First-principles data

Crystal & Symmetry & Case & Functional & Result & experiment \\
\hline
chalcopyrite-type LiPN2 & - & - & an optimally tuned hybrid & calculated band-gap energy 5.96 eV & - \\
Cu3AsSe4 & I-42m & - & r2SCAN meta-GGA & vibrational Helmholtz energy A_vib at 50 K 25 meV/atom; vibrational Helmholtz energy A_vib at 100 K 20 meV/atom; vibrational Helmholtz energy A_vib at 200 K -3 meV/atom; vibrational Helmholtz energy A_vib at 298 K -37 meV/atom; vibrational Helmholtz energy A_vib at 600 K -186 meV/atom; vibrational Helmholtz energy A_vib at 1000 K -443 meV/atom & - \\
Sc3Ni7P4 & C2/m & - & r2SCAN meta-GGA & net spin moment 0.00 μB/atom & - \\
PdGeS3 & C2/m & F on S's site, site 4i at 0.13 0 0.97 & r2SCAN+rVV10 with HSE06 band edges & donor level (+/0) above Ev 1.41 eV; donor level (+/0) below Ec 0.81 eV; acceptor level (0/-) above Ev 1.52 eV; acceptor level (0/-) below Ec 0.70 eV & - \\
Sr5Cu2N4 & P4/ncc & - & r2SCAN meta-GGA & E_hull 9 meV/atom; atomisation energy per atom 3.88 eV atom⁻¹; D_calc 4.43 g cm⁻³ & - \\
ZrSi & Immm, #71 & - & r2SCAN meta-GGA & V/N 17.9 Å³/atom & ZrSi (Cmcm): volume 17.49 Å³/atom (diffraction) \\
NaLiBe2P2 & P-3m1, #164 & - & DFT (PBEsol) & Debye temperature from elastic wave velocities 612.6 K & - \\
WN on ZnTe(001) & - & - & r2SCAN meta-GGA & interface energy per unit area 0.30 J m-2 & - \\